First-principles data

Crystal, Symmetry, System, experiment, Method, Remark, ω_max(Γ) [cm-1]
MoMn2P12, C2/c, -, -, r²SCAN, without LO-TO splitting, 530
MgZrIrGa, F-43m, -, -, PET-OMAD-S (machine-learned potential), without LO-TO splitting, 301
anti-CdI2-type Ti2O, -, +2% uniaxial strain parallel to [1-100], -, LDA, without LO-TO splitting, 525
breyite (CaSiO3), P-1, -, -, r²SCAN, without LO-TO splitting, 1055
Si4CGe3, P3m1, -, -, r²SCAN, without LO-TO splitting, 714
Ta2W2Mo, I4mm, -, -, r²SCAN, without LO-TO splitting, 248
CaCu2SiS4, I-42m, -, -, LDA, without LO-TO splitting, 525
ZnBeS2, I-42d, -, -, r²SCAN, without LO-TO splitting, 557
CaYIr4, F-43m, -, -, HISS, without LO-TO splitting, 234
FeTa2S6, Cm, -, -, r²SCAN+rVV10, without LO-TO splitting, 414
Y2Sc2InN5, Immm, -, -, PET-OMat-S (machine-learned potential), without LO-TO splitting, 584
TaNbMn, Imma, -, -, PBEsol, without LO-TO splitting, 369
SiGe, P-6m2, under +2.4% shear between [0001] and [11-20], "Si0.5Ge0.5 (diamond-type random alloy, Fd-3m): highest zone-centre phonon 490 cm⁻¹ (film, 300 K, Raman scattering)", HSE06, without LO-TO splitting, 475
Hf2PtS4Se2, P3m1, -, -, HSE06+D3(BJ), without LO-TO splitting, 347
Y2Ti2GeSi, P4mm, -, -, PBEsol, without LO-TO splitting, 294
TiMnIrNi, Pmmm, -, -, MACE-MPA-0 (machine-learned potential), not the ground state; without LO-TO splitting, 274
GaAl4PSb4, Imm2, -, -, PET-MAD-S 1.6 (machine-learned potential), without LO-TO splitting, 405
Pd2Cu3In2, C2/m, -, -, PBEsol, without LO-TO splitting, 204
BaTiNb2O8, P-3m1, "[11-20] axis strained by +3%, remaining dimensions unchanged", -, PBEsol, without LO-TO splitting, 918
Zn5S2Se2Te, R3m, biaxially strained by +1.5% in the (10-10) plane, -, MACE-MPA-0 (machine-learned potential), without LO-TO splitting, 295
ZrTiAg, I4mm, -2% uniaxial strain parallel to [100], -, PET-OMat-S (machine-learned potential), without LO-TO splitting, 246
Ti2PtAgAl2, P-6m2, -, -, PBEsol, without LO-TO splitting, 328
Mn2FeGa, F-43m, biaxially strained by -3% in the (001) plane, -, PBEsol, doubtful; without LO-TO splitting, 297
Tm2O3, Ia-3, -, "highest zone-centre phonon 604 cm⁻¹ (powder, Raman)", r²SCAN, without LO-TO splitting, 615